First-principles data

Compound  Symmetry  Case  Theory  Calculated bandgap [eV]  experimental value
hexagonal YScPd  P-62m  (10-10) face, film thickness 18.3 Å  HSE06 hybrid DFT  0.0  -
tetragonal CaLa2Ir2  P4/mbm  -  r2SCAN meta-GGA  0.0  -
foordite (SnNb2O6)  -  using the r²SCAN-relaxed structure  TASK  2.3  optical gap 2.33 eV (roughly, with about 2.45 eV in most powders from a flux, at an unstated temperature, by diffuse reflectance)
tetragonal Zn2InAl2  I4/mmm  -  r2SCAN meta-GGA  0.0  -